{"compound": "SiTe", "space_group": "Cmc21, orthorhombic", "method": "optB86b-vdW", "mean atomic volume [Å^3/atom]": 28}
{"compound": "Fe2CoNi2 intermetallic", "space_group": "R-3m, rhombohedral", "method": "GGA-PBEsol", "mean atomic volume [Å^3/atom]": 11}
{"compound": "Ba2SiSe2S2", "space_group": "P21/m, monoclinic", "method": "r²SCAN+rVV10", "mean atomic volume [Å^3/atom]": 28}
{"compound": "Th4Sb3Te", "space_group": "Cmmm, orthorhombic", "method": "r²SCAN", "mean atomic volume [Å^3/atom]": 32}
{"compound": "sodium manganese iridium arsenide NaMn7Ir6As", "space_group": "P4/nmm, tetragonal", "method": "r²SCAN", "mean atomic volume [Å^3/atom]": 15}
{"compound": "C6H15N3O9", "space_group": "P21, monoclinic", "method": "r²SCAN+rVV10", "mean atomic volume [Å^3/atom]": 8, "experimental value": "volume = 8.34 Å³/atom (293 K, diffraction)"}
{"compound": "SiSTe", "space_group": "P21/c, monoclinic", "method": "HSE06+D3(BJ)", "mean atomic volume [Å^3/atom]": 27}
{"compound": "Sc5Mg4Ga intermetallic", "space_group": "P4/mmm, tetragonal", "method": "r²SCAN", "mean atomic volume [Å^3/atom]": 22}
{"compound": "Zr3Zn2Ga", "space_group": "Cmmm", "method": "r²SCAN", "mean atomic volume [Å^3/atom]": 18}
{"compound": "ZnFe2(PO4)2", "space_group": "C2/c, monoclinic", "method": "r²SCAN+U", "mean atomic volume [Å^3/atom]": 11}
{"compound": "titanium tantalum boride TiTa3B4", "space_group": "Pmm2, orthorhombic", "method": "r²SCAN", "mean atomic volume [Å^3/atom]": 11}
{"compound": "silver rhenium fluoride Ag2ReF7", "space_group": "C2/c, monoclinic", "method": "r²SCAN", "mean atomic volume [Å^3/atom]": 14}
{"compound": "Fe(SO4)F", "space_group": "C2/c", "method": "r²SCAN+U", "mean atomic volume [Å^3/atom]": 12}
{"compound": "ordered Al0.75In0.25OCl", "space_group": "Fmm2, orthorhombic", "method": "HSE06+D3(BJ)", "mean atomic volume [Å^3/atom]": 16}
{"compound": "ordered Sr0.25Ca0.75O", "space_group": "Pm-3m, cubic", "method": "OFR2", "mean atomic volume [Å^3/atom]": 15}
{"compound": "lithium tantalum oxide Li7TaO6", "space_group": "R3, rhombohedral", "system": "+1% equibiaxial strain in (10-10)", "method": "r²SCAN", "mean atomic volume [Å^3/atom]": 9}
{"compound": "WRuAg2 intermetallic", "space_group": "I-4m2, tetragonal", "method": "HSE12s", "mean atomic volume [Å^3/atom]": 15}
{"compound": "K2IrTe3O12", "space_group": "C2/m, monoclinic", "method": "r²SCAN", "mean atomic volume [Å^3/atom]": 14}
{"compound": "Ca2SnSe2S2", "space_group": "Pbam, orthorhombic", "method": "r²SCAN", "mean atomic volume [Å^3/atom]": 25}
{"compound": "rubidium americium oxide Rb4AmO4", "space_group": "C2/m, monoclinic", "method": "r²SCAN+rVV10", "mean atomic volume [Å^3/atom]": 28}
{"compound": "YbGaAl", "space_group": "P63/mmc", "method": "r²SCAN", "mean atomic volume [Å^3/atom]": 20}
{"compound": "cesium lanthanum oxide CsLaO2", "space_group": "R-3m, rhombohedral", "method": "PET-MAD-S 1.6 (machine-learned potential)", "mean atomic volume [Å^3/atom]": 21}
{"compound": "lanthanum ruthenium palladium carbide La8RuPd2C", "space_group": "P2/m, monoclinic", "method": "r²SCAN", "mean atomic volume [Å^3/atom]": 32}
{"compound": "Li4OBrI", "space_group": "I4mm, tetragonal", "method": "GGA-PBEsol", "mean atomic volume [Å^3/atom]": 16}
{"compound": "Na3VTe4", "space_group": "R3m", "system": "at 1.5 GPa", "method": "sX-LDA", "mean atomic volume [Å^3/atom]": 27}
{"compound": "MgCN2", "space_group": "R-3m, rhombohedral", "system": "uniaxial [0001] strain of -1%", "method": "vdW-DF-cx", "mean atomic volume [Å^3/atom]": 11}
{"compound": "MnNiAl2 intermetallic", "space_group": "P4/mmm, tetragonal", "method": "GAM", "mean atomic volume [Å^3/atom]": 13}
{"compound": "gold copper antimonide AuCuSb", "space_group": "P213, cubic", "method": "r²SCAN", "mean atomic volume [Å^3/atom]": 19}
{"compound": "NaCl-type ZnSe", "method": "HSE06", "mean atomic volume [Å^3/atom]": 19, "experimental value": "ZnSe (F-43m): volume = 22.55 Å³/atom (diffraction)"}
{"compound": "Si2BP", "space_group": "I-42d", "method": "HSE06", "mean atomic volume [Å^3/atom]": 15}
{"compound": "C15 NbBe2", "method": "r²SCAN", "mean atomic volume [Å^3/atom]": 12}
{"compound": "ScAsO4·H2O", "space_group": "P-1, triclinic", "method": "r²SCAN", "mean atomic volume [Å^3/atom]": 11}